Calculated properties

Crystal, Symmetry, Case, Theory, Volume [Å³/atom], expt.
CaZn5, P6/mmm, -, PBEsol, 17, -
hexagonal Cr6YGe6, No. 191, -, PBE, 14, -
tetragonal Cu2BaS2, No. 139, biaxially strained by -3% in the (001) plane, PBE, 19, unstrained Cu2BaS2 (Pnma): volume = 19.67 Å³/atom (diffraction)
2H-zinc sulfide, -, biaxially strained by +1.6% in the (0001) plane, PET-OMat-S (machine-learned potential), 21, unstrained ZnS (P63mc): volume = 19.81 Å³/atom (diffraction)
triclinic ordered W0.25Mo0.75O2, No. 1, -, r2SCAN, 11, -
orthorhombic LiC, No. 71, external pressure of 2 GPa, LDA, 10, LiC (Immm) at ambient pressure: volume = 11.99 Å³/atom (diffraction)
tetragonal SnInAuTe4, No. 82, -, r2SCAN+rVV10, 34, -
Pr6Pd13Cd4, Im-3m, -, r2SCAN, 21, -
hexagonal ScRbBr3, No. 194, -, r2SCAN+rVV10, 31, -
monoclinic cobalt metaborate, No. 7, -, r2SCAN+U, 8, -
cubic Pt2Ge, No. 225, -, r2SCAN, 17, -
monoclinic SnBaN2C2S2Cl2, No. 6, -, PBEsol, 21, -